crystal	symmetry	lab value	functional	heat of formation [eV atom⁻¹]
Rb3Y3PuO8	R-3m	-	r2SCAN meta-GGA	-3.1
Sn2CdS2Se	P3m1	-	DFT (PBEsol)	-0.5
YRu3B2	P6/mmm	-	DFT (PBEsol)	-0.5
YMnB	P4/nmm	-	r2SCAN meta-GGA	-0.3
Y2AgZnAs2O2	P-4m2	-	r2SCAN meta-GGA	-1.9
K3Nb8O21	P6_3/mcm	-	r2SCAN meta-GGA	-2.8
Ag4SiGeTe6	Cm	-	PET-OMat-S (machine-learned potential)	-0.1
Nb2Re7	P-3m1	-	r2SCAN meta-GGA	0.0
Ti3Cu4Ge2	P-62m	-	r2SCAN meta-GGA	-0.4
Pb2ZnSi2O7	P-42_1m	-	r2SCAN meta-GGA	-2.3
HfInB	C2/m	-	r2SCAN+rVV10	-0.6
RuGa2	Fddd	formation enthalpy = -123 kJ/mol (powder, high-temperature direct synthesis calorimetry)	DFT (PBEsol)	-0.4